Computed values

Within r²SCAN shifted to the HSE06 gap, Ag3RhF6 (C2/m) is found to have a calculated absorption onset relative to the band gap of 0.71 eV, a direct-transition absorption onset at α = 10 × 10⁴ cm⁻¹ of 4.25 eV, a direct contribution to the absorption coefficient at 589 nm of 0.00 per μm and an ideal solar cell efficiency η (thickness L = 0.5 μm, direct absorption) of 3.1 %.
MnAs2Se4 (C2/m) was studied in r²SCAN+rVV10, where its electron DOS effective mass equals 0.52 mₑ, its N<sub>c</sub> at 300 K equals 9.4e+18 cm⁻³, its E(next same-spin CB) − E(lowest CB) equals 0.03 eV, its hole effective mass equals 1.1 mₑ, its DOS effective mass m*<sub>DOS</sub> (holes) equals 3.0 mₑ and its effective density of states at the valence band edge at 300 K equals 1.3e+20 cm⁻³.
LaRuGa5 (P4/mmm) was studied in r2SCAN meta-GGA, where its absolute value of the nuclear quadrupole coupling constant of ruthenium equals 5.93 MHz and its highest-frequency Ru NQR line equals 1.78 MHz.
Ag<sub>6</sub>BaTe<sub>4</sub> (#8) was studied in HSE06 hybrid DFT, where its calculated E<sub>g</sub> equals 0.65 eV.
ordered Hg<sub>0.5</sub>Zn<sub>0.5</sub>Se<sub>0.5</sub>Te<sub>0.5</sub> (#5) (P1-type order, 50% pairs of dissimilar atoms) was studied in MACE-MPA-0+D3(BJ) (machine-learned potential), where its Voigt–Reuss–Hill shear modulus equals 15.32 GPa, its VRH-averaged elastic modulus E equals 41.52 GPa, its highest zone-center phonon frequency of the computed cell equals 198.4 cm-1, its relative energy vs. Cc ordering equals 13.66 meV atom⁻¹, its ν<sub>VRH</sub> equals 0.355 and its longitudinal acoustic velocity (polycrystalline average) equals 3.159 km s⁻¹.
Fr2SnTeSe2 (C2/m) was studied in r²SCAN+rVV10, where its average Bader volume of Fr equals 45.9 Å^3, its average Bader volume of Sn equals 23.0 Å^3, its average Bader volume of Te equals 55.6 Å^3 and its average Bader volume of Se equals 43.5 Å^3.
Within r²SCAN+rVV10, Gd2NBr3 (P-1) (at 600 K) is found to have an ω at 50% κ<sub>ph</sub> accumulation of 26 cm-1 and an ω at 90% κ<sub>ph</sub> accumulation of 471 cm-1.
Cd<sub>4</sub>AuPdLi<sub>2</sub> (#123) was studied in r2SCAN meta-GGA, where its atomic volume equals 17.6 A^3/atom.
The (01-1) surface of Cs8TaNbAs2S6 (P1) was studied in r²SCAN+rVV10, where its surface ionization potential (semilocal DFT) equals 2.86 eV and its surface semi-local DFT electron affinity (EA) equals 0.79 eV.
Si in dilute solid solution in Ti<sub>8</sub>BiO<sub>7</sub> (#65) was studied in r2SCAN meta-GGA (remark: it replaces Bi; with a chemical potential of -0.05 eV for the replaced atom), where its solution energy E<sub>sol</sub> (elemental solute reference) equals -1.03 eV.
CaMg<sub>3</sub> (#225) was studied in rSCAN, where its D(E) averaged from about 0.2 eV below to about 0.2 eV above E<sub>F</sub> equals 0.536 states/eV per atom and its average band velocity magnitude at E<sub>F</sub> equals 6.753 10⁵ m/s.
Within r2SCAN meta-GGA, Sn<sub>8</sub>PdCa<sub>2</sub> (#123) is found to have a DOS at the Fermi level of 0.38 per eV per atom.
Within r2SCAN meta-GGA, the (101) face of CoLaGe<sub>3</sub> (#107) (top layer half a plane of La, then Ge) is found to have an average surface energy of 1.21 J/m² and a mean direction-averaged surface stress (tensile positive) of 1.9 N/m.
Within r²SCAN+rVV10, TbFe(CN)6·4H2O (Cmcm) (remark: 4f levels left out) is found to have an E<sub>hull</sub> of 261 meV atom⁻¹, a ρ<sub>calc</sub> of 2.38 g/cm³ and a non-4f contribution to the total magnetic moment of 0.00 μB per formula unit.
The (11-20) face of GeS (#160) (11.3 Å thick film) was studied in GLLB-SC, where its calculated direct gap E<sub>g</sub>,dir equals 1.463 eV. In the lab, bulk GeS (Pnma) shows a smallest direct gap of 1.6 eV (single crystal, room-temperature absorption).
Within r²SCAN+rVV10, C<sub>4</sub>H<sub>6</sub>N<sub>4</sub>O (#14) is found to have an elastic stiffness constant C<sub>11</sub> of 35.1 GPa, an elastic stiffness constant C<sub>12</sub> of 15.2 GPa, an elastic stiffness constant C<sub>13</sub> of 16.6 GPa, an elastic stiffness constant C<sub>22</sub> of 24.7 GPa, an elastic stiffness constant C<sub>23</sub> of 16.9 GPa and an elastic stiffness constant C<sub>33</sub> of 45.4 GPa.
Pb<sub>2</sub>K<sub>2</sub>O<sub>3</sub> (#199) was studied in HSE06 with spin–orbit coupling, where its intrinsic S at 900 K equals 273 uV/K.
Sb on Ge's site in HfGe2O6 (C2/c) was studied in r²SCAN with HSE06 band edges, where its luminescence band width at 300 K for capture of a hole by the defect with charge -1 equals 0.74 eV.
Within r²SCAN with HSE06 band edges, Ge<sub>P</sub> in PbHgP<sub>14</sub> (#62) (4c site (0.09, 0.25, 0.39), most favorable growth conditions for this defect) (remark: further charges may be stable) is found to have a defect formation energy at mid-gap of 0.60 eV.
Within HSE06 hybrid DFT, Ge<sub>2</sub>W<sub>2</sub>Mo<sub>3</sub>N<sub>4</sub>Te<sub>6</sub>S<sub>2</sub> (#143) is found to have a calculated smallest direct band-gap energy E<sub>g</sub>,dir of 1.55 eV, a calculated E<sub>g</sub>^SOC of 1.36 eV, a ρ<sub>calc</sub> of 6.82 g/cm³ and a signed distance to the hull of all other phases (positive above) of 10 meV atom⁻¹.
Ir<sub>2</sub>NbMg (#139) was studied in r2SCAN meta-GGA, where its intraband plasma frequency equals 4.81 eV, its square root of the mean-square Fermi velocity equals 7.30 ×10⁵ m/s, its ρ·λ equals 15.8 ×10⁻¹⁶ Ω m², its ω<sub>p</sub>,min equals 1.70 eV, its largest intraband plasma frequency equals 7.98 eV and its ρλ product along the best axis equals 5.78 ×10⁻¹⁶ Ω m².
Within r²SCAN+rVV10, NpKH<sub>2</sub>Cl<sub>8</sub> (#2) is found to have a magnitude of the Np spin magnetic moment with spin-orbit coupling of 1.99 μ_B.
Within r²SCAN+rVV10, glassy Al<sub>0.82</sub>Sr<sub>0.13</sub>Zr<sub>0.05</sub>O<sub>1.46</sub> (remark: a learned potential made the glass) is found to have a density d of 3.48 g/cm³.
Within r2SCAN meta-GGA, AuSbAs<sub>2</sub> (#160) is found to have a ρλ along the worst axis of 8.69 ×10⁻¹⁶ Ω m².